The ionization energy of the Ga atom is 6.00 eV. The ionization energy of the Ge atom is 7.90 eV. As's ionization energy is 9.79 eV. The ionization energy of the Se atom is 9.75 eV. Tables give the ionization energy of Br as 11.81 eV. The element Kr has an ionization energy of 14.00 eV. What is the ionization energy of Rb? It is 4.18 eV. In the gas phase, Sr has an ionization energy of 5.69 eV as a free atom. For Y, the ionization energy is 6.22 eV. Zr's ionization energy is 6.63 eV.